DFT results

Task: estimate the DFT-r2SCAN result for monoclinic Y6S5 (space group C2/m).
Answer: bulk modulus 89 GPa

Task: estimate the r2SCAN+rVV10 result for monoclinic BaSnS2 (space group P2_1/c).
Answer: bulk modulus 33 GPa

Task: estimate the DFT-r2SCAN result for tetragonal Mg2AlGe2P5 (space group I-4).
Answer: bulk modulus 75 GPa

Task: estimate the DFT-PBEsol result for tetragonal U2PdC2 (space group I4/mmm).
Answer: bulk modulus 171 GPa

Task: estimate the DFT-r2SCAN result for Heusler LuCu2In.
Answer: bulk modulus 102 GPa

Q: What does SevenNet-l3i5 (machine-learned potential) give for KClF6 (space group R-3) (remark: doubtful)?
A: The bulk modulus is 22 GPa.

Q: What does r2SCAN+U give for monoclinic Co2(PO4)Cl (space group C2/c)?
A: The bulk modulus is 102 GPa.

Task: estimate the DFT-r2SCAN result for hexagonal HfCu2Zn3 (space group P6_3/mmc).
Answer: bulk modulus 126 GPa

Task: estimate the r2SCAN+rVV10 result for Y4BiTe2Se (space group P2/m).
Answer: bulk modulus 68 GPa

Task: estimate the DFT-r2SCAN result for rhombohedral CaY2BiO6 (space group R3).
Answer: bulk modulus 121 GPa

Task: estimate the DFT-r2SCAN result for rhombohedral Mg4AuCu2Ga (space group R-3m).
Answer: bulk modulus 75 GPa

Task: estimate the DFT-r2SCAN result for orthorhombic GdCoC2 (space group Amm2).
Answer: bulk modulus 173 GPa

Q: What does DFT-r2SCAN give for TbWC2 (space group Pnma)?
A: The bulk modulus is 218 GPa.

Q: What does DFT-r2SCAN give for tetragonal TiWN2 (space group P4/mmm)?
A: The bulk modulus is 342 GPa.

Q: What does DFT-PBEsol give for orthorhombic Ni5AgSn2 (space group Amm2)?
A: The bulk modulus is 172 GPa.

Q: What does DFT-PBEsol give for trigonal ordered CdBeS0.5Se1.5 (space group P3m1)?
A: The bulk modulus is 63 GPa.

Task: estimate the DFT-r2SCAN result for orthorhombic VFe14Ga (space group Cmmm).
Answer: bulk modulus 166 GPa

Task: estimate the GFN1-xTB (tight binding) result for InGa2Al2P5 (space group Imm2).
Answer: bulk modulus 71 GPa

Task: estimate the DFT-r2SCAN result for GeSe (space group R-3m).
Answer: bulk modulus 23 GPa
Experimentally, GeSe (Pnma) has a bulk modulus of 37.9 GPa.

Q: What does r2SCAN+rVV10 give for tetragonal manganese gallium selenide (space group P-42m)?
A: The bulk modulus is 46 GPa.
In experiments on MnGa2Se4 (low-pressure tetragonal phase, I-4), the bulk modulus is 44 GPa (high-pressure X-ray diffraction).

Q: What does DFT-r2SCAN give for cubic TiNiZnIn (space group F-43m)?
A: The bulk modulus is 134 GPa.

Task: estimate the DFT-r2SCAN result for orthorhombic La4Mg5Ge6 (space group Cmc2_1).
Answer: bulk modulus 61 GPa

Q: What does r2SCAN+rVV10 give for orthorhombic Y4CuTe3 (space group Cmmm)?
A: The bulk modulus is 63 GPa.

Task: estimate the DFT-r2SCAN result for cubic ScRhZn4 (space group F-43m).
Answer: bulk modulus 133 GPa